Formula	Space group	System	Method	Remark	Result	experimental value
Sr2MnScO6	Fm-3m	-	HSE06	-	size of the largest magnetic moment inside any manganese atomic sphere 2.51 μB; size of the largest magnetic moment inside any oxygen atomic sphere 0.19 μB	-
gadolinium platinum silicide Gd2Pt5Si2	P4/mmm	-	PBEsol	-	heat of formation -1.1 eV atom⁻¹	-
magnesium copper silicide MgCu2Si	Cmcm	-	r2SCAN	-	shear modulus G 33.3 GPa; elastic modulus (E) 89.1 GPa; Poisson ratio 0.34; theoretical density 5.18 g/cc; hydrostatic bulk modulus 91.0 GPa; A^U 1.3	-
scandium aluminum carbide ScAl3C3	P63/mmc	-	r2SCAN	-	K/G 1.18; longitudinal wave velocity 10.7 km s⁻¹; shear-wave speed cs 6.74 km s⁻¹; average speed of sound 7.41 km s⁻¹; θD 976 K; glass limit of κ_lat 2.6 W/mK	-
VPd3 intermetallic	Pm-3m	+0.8% biaxial strain in the (111) plane	HSE06	not the ground state; doubtful	net magnetization 0.5 μB per atom	-
B2 GaRh	Pm-3m	-	MS2	-	heat of formation -0.7 eV atom⁻¹	formation enthalpy = -146.4 kJ/mol (powder, high-temperature direct synthesis calorimetry)
magnesium zinc selenide MgZn3Se4	I-42m	Li incorporated on the Mg sublattice (Li_Mg)	DD-RSH-CAM	further charges may be stable	transition level (+/-) above Ev 0.58 eV; transition level (+/-) below Ec 2.80 eV	-
NbO5As	P4/n	-	r2SCAN	-	specific heat cv at 298 K 0.502 kJ/(kg K)	-